We ran PBEsol on C15 GdFe2 and found that its EPC constant λ for minority-spin electrons is 0.32 and its transport e-ph coupling strength of minority-spin electrons is 0.32.

When ScNiGe in Pnma, orthorhombic is calculated with r2SCAN, the λ_e-ph is 0.37, the percentage of the electron-phonon coupling constant λ from the three lowest branches is 22 %, the critical temperature for superconductivity is 0.15 K, the superconducting critical temperature T_c (anisotropic calculation) is 0.17 K, the Tc (McMillan) is 0.18 K and the Allen–Dynes T_c is 0.18 K.

We ran r2SCAN on full-Heusler Ni2ZrGa and found that its λ_e-ph is 1.78, its percentage of the electron-phonon coupling constant λ from the three lowest branches is 84 %, its critical temperature for superconductivity is 9.1 K, its superconducting critical temperature T_c (anisotropic calculation) is 9.4 K, its Tc (McMillan) is 7.5 K and its Allen–Dynes T_c is 8.8 K. When it is measured, the electron–phonon coupling constant is 0.551 (polycrystal, by McMillan's formula, inverted McMillan formula from Tc and the Debye temperature) and the superconducting temperature is 2.87 K (L2_1 Heusler, polycrystal, resistive midpoint, electrical resistance).

We ran r2SCAN on Zr5C4N in R-3m, rhombohedral and found that its λ_e-ph is 0.37, its percentage of the electron-phonon coupling constant λ from the three lowest branches is 8 %, its critical temperature for superconductivity is 0.37 K, its superconducting critical temperature T_c (anisotropic calculation) is 0.39 K, its Tc (McMillan) is 0.45 K and its Allen–Dynes T_c is 0.46 K.

When SmPd2Ga2 in I4/mmm, tetragonal is calculated with r2SCAN, the λ_e-ph is 0.58, the percentage of the electron-phonon coupling constant λ from the three lowest branches is 46 %, the superconducting T_c without 4f moments is 1.3 K, the anisotropic superconducting T_c neglecting 4f magnetic moments is 1.4 K, the McMillan T_c neglecting 4f magnetic moments is 1.6 K and the Allen-Dynes superconducting critical temperature in the absence of 4f moments is 1.6 K.

We ran PBEsol on CaCo2P2 in I4/mmm, tetragonal and found that its EPC constant λ for minority-spin electrons is 0.22 and its transport e-ph coupling strength of minority-spin electrons is 0.22.

We ran r2SCAN on ZrSn2 in Fddd, orthorhombic and found that its λ_e-ph is 0.29, its percentage of the electron-phonon coupling constant λ from the three lowest branches is 22 %, its critical temperature for superconductivity is 0.00 K, its superconducting critical temperature T_c (anisotropic calculation) is 0.00 K, its Sommerfeld constant γ including the electron-phonon factor (1 + λ) is 2.9 mJ/(K² mol of formula units) and its total density of states at E_F (spin up + spin down) is 0.32 per eV per atom.

We ran r2SCAN on LaNiGe2 in Cmcm, orthorhombic and found that its λ_e-ph is 0.40, its percentage of the electron-phonon coupling constant λ from the three lowest branches is 18 %, its critical temperature for superconductivity is 0.30 K, its superconducting critical temperature T_c (anisotropic calculation) is 0.41 K, its Tc (McMillan) is 0.34 K and its Allen–Dynes T_c is 0.34 K.